Computed values

DFT-PBE predicts that Ti6NiTe (Pm-3) has a V/N of 16.4 A^3/atom.
Experimentally, Ir (Fm-3m) at ambient pressure has a volume of 14.15 Å³/atom (diffraction). DFT-PBE gives fcc Ir (No. 225) (pressurized to 8 GPa) a V/N of 14.2 A^3/atom.
r2SCAN, from the optical spectrum predicts that BaPt<sub>2</sub> (No. 191) has an intraband plasma frequency of 1.15 eV.
rev-vdW-DF2 gives a 2D form of TaWS<sub>4</sub> (No. 8) (N = 2 layers) an energy of cleavage of 0.51 J/m^2.
GFN1-xTB (tight binding) gives rock-salt TiC (Fm-3m) (+2.25% shear strain between [110] and [001]) (remark: without LO-TO splitting) a maximum zone-center phonon frequency (no LO-TO splitting) of 382 1/cm.
DFT-PBE gives WC-type NbN (No. 187) (pressurized to 3 GPa) an electronic density of states near the Fermi level (within about 0.2 eV) of 0.115 states/eV per atom.
DFT-PBE gives Ag2CdSiSe4 (Ama2) a heat of formation of -0.35 eV atom⁻¹.
DFT-HSE06 predicts that Li<sub>8</sub>SnO<sub>6</sub> (No. 8) has a calculated min. direct gap of 4.12 eV, a calculated density of 3.01 g/cm3 and an energy relative to competing phases of 84 meV per atom.
DFT-PBEsol predicts that dolomite CaMgC<sub>2</sub>O<sub>6</sub> (No. 148) (-3% equibiaxial strain in (0001)) has an ε<sub>⊥</sub> (normal to the (0001) plane) of 3.551 %.
DFT-r2SCAN gives Mn2Rh4AlSi (R-3m) a calculated density of 8.98 g/cm3, an energy relative to competing phases of -27 meV per atom, an atomisation energy per atom of 5.39 eV atom⁻¹ and a DOS at the Fermi level of 0.14 per eV per atom.
PBE+D3(BJ) gives a sheet of TlGa3Ge4Te4 (Cm) (2 layers) (remark: doubtful) an energy of cleavage of 0.40 J/m^2.
DFT-r2SCAN predicts that Ba<sub>2</sub>MnSiN<sub>5</sub> (No. 9) has a net magnetic moment μ of 0.00 μB/atom.
DFT-r2SCAN gives CuRuO<sub>2</sub> (No. 166) a V/N of 11.2 A^3/atom.
HSEsol gives RbInSnCl6 (Pna21) a heat of formation of -1.39 eV atom⁻¹.
DFT-HSE06 predicts that Ba<sub>3</sub>I<sub>5</sub>Cl (No. 38) has a calculated min. direct gap of 3.95 eV.
r2SCAN+U predicts that Cs2Mn2O3(SeO3)2 (R3m) has a V/N of 16.2 A^3/atom.